Calculated properties

| crystal | space group | case | functional | remark | result | experiment |
|---|---|---|---|---|---|---|
| intermetallic Y$_{2}$ZnIn | Imm2, No. 44 | - | AM05 | - | average DOS within approximately ±0.2 eV of the Fermi level 0.841 states/eV per atom; average electron speed at the Fermi level 2.815 10⁵ m/s | - |
| zinc iron gallium oxide Zn$_{3}$Fe$_{8}$GaO$_{16}$ | Pm, No. 6 | - | r2SCAN+U | - | elastic tensor component C$_{11}$ 280 GPa; elastic tensor component C$_{12}$ 114 GPa; elastic tensor component C$_{13}$ 150 GPa; elastic tensor component C$_{22}$ 299 GPa; elastic tensor component C$_{23}$ 148 GPa; elastic tensor component C$_{33}$ 263 GPa | - |
| B2 YCd | Pm-3m | - | DFT (r2SCAN) | - | volume 26.1 A^3/atom | volume = 25.72 Å³/atom (diffraction) |
| chromium tungsten oxide CrWO$_{4}$ | Cmmm, No. 65 | - | r2SCAN+U | - | calculated density 7.76 g/cm3; decomposition energy (negative if stable) -28 meV atom⁻¹ | - |
| intermetallic NiRuZnAl | F$\bar{4}$3m, No. 216 | - | DFT (r2SCAN) | - | real part of the dielectric function at 633 nm -0.12; Im(ε) at 633 nm 18 | - |
| cesium rubidium sodium sulfide CsRbNa$_{2}$S$_{2}$ | P4mm, No. 99 | - | PET-OMAD-S+D3(BJ) (machine-learned potential) | - | formation enthalpy -1.24 eV/atom | - |
| rubidium lanthanum promethium selenide Rb$_{2}$LaPmSe$_{4}$ | P2/m, No. 10 | - | r2SCAN+rVV10 | - | Pm–Se nearest-neighbor distance 2.96 Å; La–Se nearest-neighbor distance 3.01 Å; Rb–Se nearest-neighbor distance 3.42 Å | - |
| kesterite-type Ag$_{2}$ZnGeSe$_{4}$ | - | - | r2SCAN+SOC | The undoped crystal's own electrons and holes change the coefficient by 10 μV/K or more up to 10¹⁹ per cm³ at 900 K, and the second set's often at heavier doping and lower temperature too. Those values, of which some even have their sign reversed, hang on the gap, and on giving electrons and holes the same relaxation time. r2SCAN usually makes a gap too narrow. HSE06 gives these bands a gap of 1.23 eV | undoped conductivity σ divided by scattering time τ at 600 K 0.0071 ×10¹⁸ per Ω m s; undoped conductivity σ divided by scattering time τ at 900 K 0.12 ×10¹⁸ per Ω m s | - |
| cubic ZrRh$_{3}$ (100)/orthorhombic Sr$_{2}$Si (001) | - | - | r2SCAN+rVV10 | - | shortest interfacial contact distance 2.29 Å; interfacial dipole energy 2.48 eV | - |
| potassium antimonide K$_{4}$Sb$_{3}$ | Cmcm, No. 63 | - | r2SCAN+rVV10 | - | R(450 nm) 22 %; R(550 nm) 30 %; R(633 nm) 26 %; R(650 nm) 25 % | - |
| calcium lanthanum indium telluride Ca$_{2}$LaInTe$_{4}$ | P2/m, No. 10 | - | r2SCAN+rVV10 | may be too low, without LO-TO splitting | maximum phonon wavenumber 207 cm⁻¹ | - |
| BaMnP$_{2}$S$_{8}$ | P$\bar{3}$, No. 147 | calculated at 600 K | DFT (r2SCAN) | - | lattice heat conductivity 0.80 W/(m·K); isotopically pure κ$_{ph}$ 0.80 W/(m·K); lattice contribution to the thermal conductivity with 100 nm grains 0.74 W/(m·K); phonon thermal diffusivity 0.43 mm²/s; C$_{V}$ per unit volume 1.84 MJ/(m³ K); anharmonic linewidth/frequency (heat-capacity-weighted, %) 6.8 | - |